## Ga1 Mn1 Sc1 (P-62m, no. 189)
r2SCAN results
enthalpy of formation: -0.5 eV/atom

## C1 Hf2 N1 (P4/mmm, no. 123)
r2SCAN results
phonon-limited in-plane resistivity ρ_ab at 300 K: 13.24 μΩ cm
c-axis ρ_e-ph at 300 K: 11.45 μΩ cm
electron-phonon coupling strength λ: 0.475
mean free path of electrons at 300 K: 9.584 nm

## cubic Rb2S, P = 2 GPa
PBEsol results
volume per atom: 34 Å³ per atom
expt.: Rb2S (Fm-3m) at ambient pressure: volume = 37.31 Å³/atom (diffraction)

## Al3 Mo1 (Pm-3m, no. 221)
r2SCAN results
lowest q = 0 optical phonon frequency ν_opt (minus sign if imaginary): 215.0 1/cm